Within vdW-DF2, Heusler Ni2TiGa is found to have a spin moment of Ni of 0.00 μB and a spin moment of Ti of 0.00 μB.
As measured, NiS (P63/mmc) has an ordered moment of 1.66 μB (for Ni, 4.2 K, neutron powder diffraction). hexagonal NiS was studied in vdW-DF2, where its spin moment of Ni equals 0.90 μB.
Within HSEsol, columbite-type NiNb2O6 is found to have a spin moment of Ni of 1.70 μB.